* Be4Se5Zn (R3m, rhombohedral): HSE06 hybrid DFT calculated Eg 3.40 eV
* K2AgTaSe4 (Fddd): r2SCAN meta-GGA net spin moment 0.00 μB per atom
* Cu2LaO4Y (P2/m, monoclinic): MACE-MPA-0 (machine-learned potential) bulk modulus 110 GPa
* MgPb2S2Se (I4/mmm, tetragonal): r2SCAN+rVV10 reciprocal of the direction-averaged inverse hole effective mass 0.419 m₀
* BMo2O12Sb3 (P1, triclinic), gap: G0W0, wavelength: 589, thickness: 500: G0W0@r2SCAN calculated Eg (G0W0, target gap for shifting the spectrum) 4.01 eV
* BeZr3N4 (R3m): r2SCAN meta-GGA volume 11.4 Å³/atom
* GaLaSi (I41md, tetragonal): DFT (PBEsol) electrical resistivity at 300 K 52.6 μΩ·cm
* CSc2Sn MAX phase: r2SCAN+rVV10 flat-surface absorptance averaged over the solar spectrum 47 %, quasi-static Q_LSPR (−ε1/ε2) at 633 nm 0.20, optical reflectance for 633 nm light 58 %
* wurtzite CdSe (P63mc): DFT-LDA calculated Eg 0.37 eV; vs experiment: band gap = 1.74 eV (300 K)
* BeCuLu2O5 (P4/nmm, tetragonal): DFT (PBE) ρ 7.84 g/cc, energy above the convex hull of competing phases 232 meV/atom, cohesive energy per atom 5.93 eV per atom
* GeRhTa (Pnma, orthorhombic): r2SCAN meta-GGA ρ 12.95 g/cc, energy above the convex hull of competing phases 27 meV/atom, cohesive energy per atom 6.35 eV per atom, total density of states (TDOS) at EF 0.17 per eV per atom
* CdHgSeTe (R3m): DFT (PBE) volume 33.3 Å³/atom
* V3Ge (Pm-3n), on the lattice of V3Sn: DFT (PBEsol) average nearest-neighbour interatomic distance 2.522 angstrom, mean distance between the germanium site and the 12 closest atoms 2.739 angstrom
* S4Se2Sn3 (P-1, triclinic), sheet, 2L: DFT-LDA cleavage energy Ecl 0.18 J m⁻²
* Cs2F6IrNa (R-3m, rhombohedral): r2SCAN+rVV10 ρ 5.82 g/cc, energy above the convex hull of competing phases 8 meV/atom, cohesive energy per atom 4.14 eV per atom
* Li2MgSn2 (I4/mmm, tetragonal): r2SCAN meta-GGA calculated Eg 0.00 eV
* rhombohedral N3Na, +3% strain applied along the [0001] axis: DFT (PBEsol) calculated minimum direct energy gap 4.279 eV
* double perovskite GeLa2MgO6: DFT (PBE) ρ 6.47 g/cc, energy above the convex hull of competing phases 16 meV/atom, cohesive energy per atom 6.06 eV per atom
* Sb2SiTi4V (I4/mcm, tetragonal): r2SCAN meta-GGA ρ 6.31 g/cc, cohesive energy per atom 4.80 eV per atom, total density of states (TDOS) at EF 0.902 per eV per atom
* ordered Na0.75Li0.25H (Pm-3m, cubic): DFT (PBEsol) heat of formation -0.23 eV per atom
* AuNa2O2Tl (Pnnm, orthorhombic): HSE06 hybrid DFT calculated Eg 0.34 eV
* Bi2Se2Te, sheet, two monolayers in the same orientation, selenium above tellurium: LAK ionization energy 5.70 eV
* LuWRe (Imma): PBEsol with the coupling to phonons γ 4.77 mJ/(mol K²)
* F3LiPb (R3c, rhombohedral): r2SCAN meta-GGA ρ 7.34 g/cc, energy above the convex hull of competing phases 10 meV/atom, cohesive energy per atom 4.20 eV per atom
* cubic AsB (F-43m, cubic), -1.5% strain applied along the [110] axis: DFT (PBEsol) energy relative to the unstrained structure 3.044 meV/atom, uniaxial tensile stress (negative in compression) -4.769 GPa
* TbSc4S5 (R-3m): linear response in PBEsol λ 0.71
* ordered Cs0.75Rb0.25Br (Pm-3m, cubic): PET-OMAD-S (machine-learned potential) transverse elastic wave velocity in the polycrystal 1.259 km s⁻¹, θD^el 117.6 K
* L12 CoNi3 (Pm-3m): DFT (PBE) heat of formation 0.01 eV per atom
* SiGe (P-3m1), +1% biaxial strain in the (0001) plane: DFT (PBEsol) Hill shear modulus 51.87 GPa, E_VRH 126.5 GPa, elastic stiffness c11 149.8 GPa, elastic stiffness c12 43.53 GPa, elastic stiffness c13 27.72 GPa, elastic stiffness c33 180.0 GPa
* CPtY2 (R-3m, rhombohedral): r2SCAN meta-GGA ρ 8.13 g/cc, energy above the convex hull of competing phases 164 meV/atom, cohesive energy per atom 6.12 eV per atom, total density of states (TDOS) at EF 0.01 per eV per atom
* SiTa2 (I4/mcm, tetragonal): DFT (PBEsol) phonon-limited in-plane resistivity ρab at 300 K 45.14 μΩ·cm, ρph(300 K) along c 27.31 μΩ·cm, λep 0.370, mean free path of electrons at 300 K 5.305 nm; vs experiment: resistivity = 124 μΩ cm (293 K)
* rock-salt RbI (Fm-3m): DFT-LDA elastic stiffness c44 2.65 GPa, Poisson's ratio (Voigt–Reuss–Hill average) 0.314, isotropic aggregate VP 2.425 km s⁻¹, transverse elastic wave velocity in the polycrystal 1.263 km s⁻¹, θD^el 118.5 K; vs experiment: C44 = 2.8 GPa (rock-salt), Poisson's ratio = 0.309 (298.15 K), longitudinal speed of sound = 2.24 km/s (298 K), transverse speed of sound = 1.16 km/s (B1, polycrystal), Debye temperature = 115 K (measured at about half the Debye temperature)